DFT results

1. Co3AgAl4 in P4/mmm, at 6 GPa: PBEsol electronic density of states near the Fermi level (within about 0.2 eV) 0.473 states/eV per atom
2. MgIn4Bi2 in Cmmm: r²SCAN+rVV10 E_f 0.00 eV atom⁻¹
3. C18H8N4O2 in P21/c, at 2 GPa: r²SCAN+D3(BJ) a-axis lattice constant 3.555 Å, b lattice parameter 8.904 Å, c 17.88 Å, density 1.844 g/cm^3, ⟨dNN⟩ 1.190 Å, minimum first-shell distance around H 1.078 Å [experiment: C18H8N4O2 (P21/c): a = 3.893 Å (single crystal, 296 K, single-crystal X-ray diffraction, on the paper's own axes)]
4. 4H SiC (10-10)/hexagonal AlN (10-10) interface, fit 2: r²SCAN+rVV10 interfacial work of separation 2.73 J/m^2, shortest distance across the interface 1.79 Å, interfacial dipole shift 0.250 eV